Simulation summary

wurtzite-derived Mg2SbN3 (Cmc21)
functional: r2SCAN meta-GGA
CV at 50 K: 10.8 J/(mol K)
CV at 100 K: 36.0 J/(mol K)
CV at 200 K: 81.0 J/(mol K)
CV at 298 K: 108.0 J/(mol K)
CV at 600 K: 136.2 J/(mol K)
CV at 1000 K: 144.6 J/(mol K)

hexagonal Hf6CuBi2 (P-62m)
functional: r2SCAN meta-GGA
distance to the convex hull: 0.0 meV per atom
atomization energy per atom: 5.40 eV/atom
electronic density of states at the Fermi level N(EF): 0.63 per eV per atom
unrenormalised electronic heat capacity coefficient: 13.32 mJ/(mol K²)
density: 13.27 g cm⁻³
ΔEf with SOC: -0.204 eV/atom

Ca3EuV4O12 (Pm)
functional: r2SCAN+U
distance to the convex hull: 0.0 meV per atom
electronic density of states at the Fermi level N(EF): 0.25 per eV per atom
unrenormalised electronic heat capacity coefficient: 11.8 mJ/(mol K²)
density: 5.07 g cm⁻³

B2 TiCo
functional: PBEsol+DMFT
linear specific heat coefficient γ: 10.718 mJ/(mol K²)

monoclinic SrYCuS3 (P21/m)
functional: r2SCAN meta-GGA
vibrational contribution to the entropy at 50 K: 18.6 J/(mol K)
vibrational contribution to the entropy at 100 K: 63.0 J/(mol K)
vibrational contribution to the entropy at 200 K: 140.4 J/(mol K)
vibrational contribution to the entropy at 298 K: 194.4 J/(mol K)
vibrational contribution to the entropy at 600 K: 295.2 J/(mol K)
vibrational contribution to the entropy at 1000 K: 370.8 J/(mol K)

hexagonal SrIr3B2 (P6/mmm)
functional: r2SCAN, harmonic, at constant volume
harmonic heat capacity CV at 298 K (r2SCAN): 126.6 J/(mol K)

RuNi5 (Amm2), +3.6% biaxial strain in the (010) plane
functional: PBEsol+DMFT
linear specific heat coefficient γ: 68.88 mJ/(mol K²)

trigonal HfVSe3Te (P3m1)
functional: PBEsol+DMFT
linear specific heat coefficient γ: 33.948 mJ/(mol K²)

Ti2Zr2Se7Te (Pm)
functional: PBEsol+DMFT
linear specific heat coefficient γ: 3.53 mJ/(mol K²)

Cu6Sn5 in which Au and Al respectively replace 6 of 12 Cu and 2 of 10 Sn atoms
functional: r2SCAN meta-GGA
volumetric change from elements to compound: -1.29 %
enthalpy of formation from the elements: -0.138 eV/atom
energy above the convex hull of competing phases: 0.052 eV/atom

tetragonal NiPd2Al3 (P4/mmm)
functional: r2SCAN meta-GGA
distance to the convex hull: 34 meV per atom
atomization energy per atom: 4.75 eV/atom
electronic density of states at the Fermi level N(EF): 0.33 per eV per atom
unrenormalised electronic heat capacity coefficient: 4.62 mJ/(mol K²)
density: 7.28 g cm⁻³

tetragonal TiMnCo2Pt2Al2 (P-4m2)
functional: r2SCAN meta-GGA
distance to the convex hull: 0.0 meV per atom
atomization energy per atom: 5.28 eV/atom
electronic density of states at the Fermi level N(EF): 0.26 per eV per atom
unrenormalised electronic heat capacity coefficient: 4.88 mJ/(mol K²)
density: 10.1 g cm⁻³
ΔEf with SOC: -0.787 eV/atom

monoclinic Ag2Zn2TeO6 (C2/m)
functional: r2SCAN meta-GGA
vibrational contribution to the entropy at 50 K: 34 J/(mol K)
vibrational contribution to the entropy at 100 K: 89 J/(mol K)
vibrational contribution to the entropy at 200 K: 187 J/(mol K)
vibrational contribution to the entropy at 298 K: 267 J/(mol K)
vibrational contribution to the entropy at 600 K: 436 J/(mol K)
vibrational contribution to the entropy at 1000 K: 570 J/(mol K)

trigonal V2Pt3S4Se6 (P3m1), +0.75% (0001) biaxial strain
functional: PBEsol+DMFT
linear specific heat coefficient γ: 128.41 mJ/(mol K²)

tetragonal La2Ni2In (P4/mbm)
functional: r2SCAN meta-GGA
distance to the convex hull: 16 meV per atom
atomization energy per atom: 4.35 eV/atom
electronic density of states at the Fermi level N(EF): 0.69 per eV per atom
unrenormalised electronic heat capacity coefficient: 8.15 mJ/(mol K²)
density: 7.51 g cm⁻³
lab value: Sommerfeld coefficient = 13 mJ/(mol K²) (from 1 to 4 K, from the heat capacity, on single crystals)

orthorhombic La2Ir5Si4 (Fmmm)
functional: r2SCAN meta-GGA
distance to the convex hull: 89 meV per atom
atomization energy per atom: 6.64 eV/atom
electronic density of states at the Fermi level N(EF): 0.44 per eV per atom
unrenormalised electronic heat capacity coefficient: 11.3 mJ/(mol K²)
density: 11.42 g cm⁻³
ΔEf with SOC: -0.968 eV/atom

tetragonal ZrMo4 (I4/m)
functional: r2SCAN meta-GGA
distance to the convex hull: 72 meV per atom
atomization energy per atom: 5.65 eV/atom
electronic density of states at the Fermi level N(EF): 0.53 per eV per atom
unrenormalised electronic heat capacity coefficient: 6.25 mJ/(mol K²)
density: 9.46 g cm⁻³

rhombohedral La2GeI2 (R-3m)
functional: r2SCAN+rVV10
CV at 50 K: 68.0 J/(mol K)
CV at 100 K: 104.0 J/(mol K)
CV at 200 K: 119.0 J/(mol K)
CV at 298 K: 122.0 J/(mol K)
CV at 600 K: 124.0 J/(mol K)
CV at 1000 K: 124.5 J/(mol K)

tetragonal Ti2TaRu3 (P4/mmm)
functional: r2SCAN meta-GGA
distance to the convex hull: 16 meV per atom
atomization energy per atom: 6.73 eV/atom
electronic density of states at the Fermi level N(EF): 0.42 per eV per atom
unrenormalised electronic heat capacity coefficient: 5.94 mJ/(mol K²)
density: 10.82 g cm⁻³
ΔEf with SOC: -0.694 eV/atom

orthorhombic ScZrSi2 (Amm2)
functional: r2SCAN meta-GGA
distance to the convex hull: 11 meV per atom
atomization energy per atom: 5.68 eV/atom
electronic density of states at the Fermi level N(EF): 0.38 per eV per atom
unrenormalised electronic heat capacity coefficient: 3.60 mJ/(mol K²)
density: 4.48 g cm⁻³

trigonal Ni2AlSi2 (P-3m1)
functional: PBEsol+DMFT
linear specific heat coefficient γ: 3.030 mJ/(mol K²)

Ca3TiN3 (Cmcm)
functional: PBEsol+DMFT
linear specific heat coefficient γ: 4.389 mJ/(mol K²)

Co2Ni3Al2 (C2/m)
functional: PBEsol+DMFT
linear specific heat coefficient γ: 45.045 mJ/(mol K²)

Ge2TeS2 (Cc)
functional: r2SCAN+rVV10
vibrational contribution to the entropy at 50 K: 37.0 J/(mol K)
vibrational contribution to the entropy at 100 K: 79.0 J/(mol K)
vibrational contribution to the entropy at 200 K: 143.0 J/(mol K)
vibrational contribution to the entropy at 298 K: 187.0 J/(mol K)
vibrational contribution to the entropy at 600 K: 270.5 J/(mol K)
vibrational contribution to the entropy at 1000 K: 333.5 J/(mol K)

orthorhombic YAg7Ga5 (Imm2)
functional: r2SCAN meta-GGA
distance to the convex hull: 66 meV per atom
atomization energy per atom: 3.08 eV/atom
electronic density of states at the Fermi level N(EF): 0.29 per eV per atom
unrenormalised electronic heat capacity coefficient: 8.8 mJ/(mol K²)
density: 8.69 g cm⁻³

orthorhombic Y2Ga3Al2 (Cmcm)
functional: r2SCAN meta-GGA
distance to the convex hull: 74 meV per atom
atomization energy per atom: 3.98 eV/atom
electronic density of states at the Fermi level N(EF): 0.54 per eV per atom
unrenormalised electronic heat capacity coefficient: 8.89 mJ/(mol K²)
density: 5.22 g cm⁻³

hexagonal Cu3Zn2Si (P63/mmc)
functional: r2SCAN meta-GGA
distance to the convex hull: 77 meV per atom
atomization energy per atom: 3.24 eV/atom
electronic density of states at the Fermi level N(EF): 0.21 per eV per atom
unrenormalised electronic heat capacity coefficient: 3.00 mJ/(mol K²)
density: 7.56 g cm⁻³

triclinic V2MoSiO6 (P1)
functional: r2SCAN+U
CV at 50 K: 11 J/(mol K)
CV at 100 K: 49 J/(mol K)
CV at 200 K: 127 J/(mol K)
CV at 298 K: 175 J/(mol K)
CV at 600 K: 226 J/(mol K)
CV at 1000 K: 241 J/(mol K)

monoclinic NbWMo3 (C2/m)
functional: r2SCAN meta-GGA
distance to the convex hull: 35 meV per atom
atomization energy per atom: 6.31 eV/atom
electronic density of states at the Fermi level N(EF): 0.47 per eV per atom
unrenormalised electronic heat capacity coefficient: 5.55 mJ/(mol K²)
density: 11.64 g cm⁻³
ΔEf with SOC: -0.046 eV/atom

cubic Li4LaCu3F12 (Im-3)
functional: r2SCAN+U
distance to the convex hull: 37 meV per atom
electronic density of states at the Fermi level N(EF): 0.76 per eV per atom
unrenormalised electronic heat capacity coefficient: 36.0 mJ/(mol K²)
density: 4.74 g cm⁻³

LaMnSbO (P4/nmm)
functional: r2SCAN meta-GGA
CV at 50 K: 30.0 J/(mol K)
CV at 100 K: 60.0 J/(mol K)
CV at 200 K: 84.0 J/(mol K)
CV at 298 K: 91.6 J/(mol K)
CV at 600 K: 97.6 J/(mol K)
CV at 1000 K: 98.8 J/(mol K)

orthorhombic Ba3Ir3In (Cmcm)
functional: r2SCAN meta-GGA
distance to the convex hull: 98 meV per atom
atomization energy per atom: 4.58 eV/atom
electronic density of states at the Fermi level N(EF): 0.53 per eV per atom
unrenormalised electronic heat capacity coefficient: 8.68 mJ/(mol K²)
density: 9.40 g cm⁻³
ΔEf with SOC: -0.307 eV/atom